Computed values

We ran HSE06 on a 2D sheet of nickel oxide (+1.6% uniaxial strain in its plane, at right angles to a shortest lattice vector) and found that its theoretical band gap is 0.00 eV.
We ran GW (G₀W₀@PBEsol) on K2Te in Fm-3m (+2% biaxial strain in the (001) plane, other dimensions held) and found that its theoretical band gap is 3.54 eV.
We ran GGA-PBEsol on Cs₂Pd₃Si₃ in P6̄2m and found that its theoretical band gap is 0.00 eV.
When Li2AlZn in F-43m (1 + 1 superlattice) is calculated with GGA-PBE, the theoretical band gap is 0.00 eV.
When Nb₄Ir₄Ga₅ in P4̄3m is calculated with r²SCAN, the theoretical band gap is 0.00 eV.
We ran GGA-PBE on ThCo₂Be₂ in I4/mmm and found that its theoretical band gap is 0.00 eV.
When RbK₂Ag₂Au₅ in Cmmm is calculated with r²SCAN, the theoretical band gap is 0.00 eV.
We ran HSE03 on ScInAlN₃ in P3m1 (+3% uniaxial strain along [0001], other dimensions held) and found that its theoretical band gap is 2.48 eV.
We ran GW (G₀W₀@r2SCAN) on HfZrO₂S₂ in R3m and found that its theoretical band gap is 3.70 eV.
When BaPbTi₂O₆ in I4mm is calculated with HSE06, the theoretical band gap is 3.25 eV.
When zinc-blende gallium arsenide in F4̄3m (+4.5% biaxial strain in the (001) plane, other dimensions held) is calculated with RPBE, the theoretical band gap is 0.00 eV. Experiment gives unstrained GaAs (cubic, F-43m) a band gap of 1.35 eV.
We ran GGA-PBEsol on MoSb in P6̄m2 and found that its theoretical band gap is 0.00 eV.
When rubidium lead trichloride in Cmcm is calculated with DD-r2SCANH with spin-orbit coupling, the theoretical band gap is 4.58 eV.
When rhombohedral YOF in R-3m is calculated with LDA, the theoretical band gap is 4.90 eV. Measurements on YOF (R-3m) find a band gap of 7.2 eV (powder).
We ran rev-vdW-DF2 on AlICl₄ in C2 and found that its theoretical band gap is 1.81 eV.
We ran HSE06 on ThN2H2 in P21/c and found that its theoretical band gap is 3.86 eV.
When LiDyTi₂O₆ in R3 is calculated with HSE06 (remark: 4f levels left out), the theoretical band gap is 4.79 eV.
We ran MS2 on Au2In in P63/mmc and found that its theoretical band gap is 0.00 eV.
When In₂PAs in P4̄m2 is calculated with GGA-PBEsol (remark: doubtful: the gap is so narrow that the bands may be crossed or inverted), the theoretical band gap is 0.05 eV.
We ran DD-r2SCANH on Mg(SO₃F)₂·2H₂O in P1̄ and found that its theoretical band gap is 11.09 eV.
We ran HSE06 on delafossite copper indium oxide in R3̄m and found that its theoretical band gap is 1.64 eV.
When MnFeGa in P6₃/mmc is calculated with r²SCAN, the theoretical band gap is 0.00 eV.
We ran r2SCAN+U on Cs₂FeScO₄ in F4̄3m and found that its theoretical band gap is 3.54 eV.
When TaWMo2S8 in P3m1 (on the lattice of TaWMo2Se8) is calculated with r²SCAN, the theoretical band gap is 0.00 eV.